## ScIrTe [F4̄3m]
HSE06 results
calculated bandgap: 0.19 eV

## MoSe [P6₃/m]
HSE06 results
calculated bandgap: 0.00 eV

## SrHBr (strontium hydride bromide) [P4/nmm]
WC results
calculated bandgap: 3.72 eV

## Ag3Au5Se4 [P-1]
HSE06 results
calculated bandgap: 1.65 eV

## 4H-zinc(II) sulfide
PBEsol results
calculated bandgap: 2.12 eV
expt.: band gap 3.85 eV (4H)

## TaNb₂ [Fd3̄m], keeping the TaV₂ lattice
LDA results
calculated bandgap: 0.00 eV

## B2 IrAl, at 10 GPa
PBE results
calculated bandgap: 0.00 eV

## UMn₂P₂ [Pnma]
r²SCAN results
calculated bandgap: 0.00 eV

## ScN (scandium mononitride) [P6₃mc], keeping the InN lattice
HSE03 results
calculated bandgap: 3.80 eV
expt.: unstrained ScN (Fm-3m): band gap 0.9 eV

## (NH₄)₂(Br₃)Br [P222₁]
DD-RSH-CAM with spin-orbit coupling results
calculated bandgap: 4.43 eV

## NaSn₂As₂ [R3̄m], at 2 GPa
PBEsol results
calculated bandgap: 0.00 eV
expt.: NaSn2As2 (R-3m) at ambient pressure: band gap 0 eV (metallic, no gap)

## O3-NaScO₂, at 4 GPa
HSEsol results
calculated bandgap: 5.80 eV